Simulation summary

At the r2SCAN+rVV10 level, orthorhombic BiCa2Na3Sb2Yb (space group Amm2, orthorhombic) shows a quadrupole coupling size (Bi) of 336 MHz, a highest NQR line (Bi) of 55.9 MHz, a field gradient Vzz (Sb) of 2.57 ×10²¹ V/m², a field gradient's asymmetry (Sb) of 0.58, a quadrupole coupling size (Sb) of 33.7 MHz and a highest NQR line (Sb) of 9.56 MHz.
According to r²SCAN, orthorhombic NiRh2 (space group Immm, orthorhombic) has a volume of 13 Å³ per atom.
At the GGA-PBEsol level, tetragonal AlNi4Zr5 (space group P4/m, tetragonal) (-0.8% strain applied along the [110] axis) shows a volume of 17 Å³ per atom.
At the r2SCAN+rVV10 shifted to the HSE06 gap level, orthorhombic AgCdRbS2 (space group Cmme, orthorhombic) shows an onset of direct absorption at 1 per μm of 3.32 eV, a calculated onset above band gap of 0.58 eV, an onset of direct absorption at 10 per μm of 3.82 eV, a direct absorption at 589 nm of 0.00 per μm and an efficiency of an ideal solar cell 0.5 μm thick by direct absorption of 2.2 %.
According to r²SCAN, CuAmOTe (space group P4/nmm) has a site moments (Cu) of -0.04 μB, a site moments (Am) of 5.54 μB, a site moments (O) of -0.08 μB and a site moments (Te) of -0.05 μB.
At the HSE06+SOC level, positive charge carriers (holes) in cubic calcium titanium trioxide shows a highest power factor over relaxation time (300 K) of 31 ×10¹⁰ W/(m K² s), a highest power factor over relaxation time (600 K) of 68 ×10¹⁰ W/(m K² s) and a highest power factor over relaxation time (900 K) of 94 ×10¹⁰ W/(m K² s).
At the r2SCAN with HSE06 band edges level, O_F in monoclinic Ag3F7Hf (space group Cm, monoclinic) (crystallographic site 4b, atomic coordinates (0.36, 0.19, 0.86)) shows a transition level above valence band (+1/0) of 1.09 eV, a transition level below conduction band (+1/0) of 2.40 eV, a transition level above valence band (0/-1) of 1.79 eV and a transition level below conduction band (0/-1) of 1.70 eV.
At the r²SCAN level, SrNiN (space group P42/mmc) shows a density of 5.36 g/cm³ and a cohesive energy of 4.38 eV/atom.
According to r²SCAN, the (11-20) surface of hexagonal Ni6SbZn (space group P-6m2, hexagonal) has a work function of 4.3 eV.
At the r²SCAN level, hexagonal NiPtY (space group P-62m, hexagonal) shows a plasma frequency of 2.95 eV, a rms Fermi velocity of 3.47 ×10⁵ m/s, a resistivity times mean free path of 21.8 ×10⁻¹⁶ Ω m², a lowest plasma frequency of 2.42 eV, a highest plasma frequency of 3.80 eV and a resistivity times mean free path along best axis of 14.7 ×10⁻¹⁶ Ω m².
When CuAlS2 (I-42d) is measured, the density is 3.45 g/cm³. At the DFT-LDA level, chalcopyrite CuAlS2 (space group I-42d) shows a density of 3.66 g/cm³ and an energy above competing phases of -37 meV/atom.
At the r²SCAN level, Cr_Mg (q = 0) in rhombohedral Cr3GaMg2S8 (space group R-3m, rhombohedral) (28-atom supercell, referenced to the pure elements) (remark: not the ground state) shows a formation energy of 2.0 eV.
At the r²SCAN level, Ti3Ir2Zn (space group P-3m1) shows a mean Bader basin volume (Ti) of 9.6 Å³, a mean Bader basin volume (Ir) of 24.1 Å³ and a mean Bader basin volume (Zn) of 13.8 Å³.
According to r2SCAN+SOC, FeNi6Pt (space group P-6m2) has an orbital moments (spins along a, Fe) of 0.050 μB and an orbital moments (spins along a, Pt) of 0.124 μB.
According to r²SCAN, monoclinic Li3Mg2O6Os (space group C2/m, monoclinic) has a mean electron effective mass of 5.00 electron masses.
As measured, Cs2SnSe3 (C2/m) has a volume of 41.20 Å³/atom (diffraction). According to r2SCAN+rVV10, Cs2SnSe3 (space group C2/m) has a volume of 39 Å³ per atom.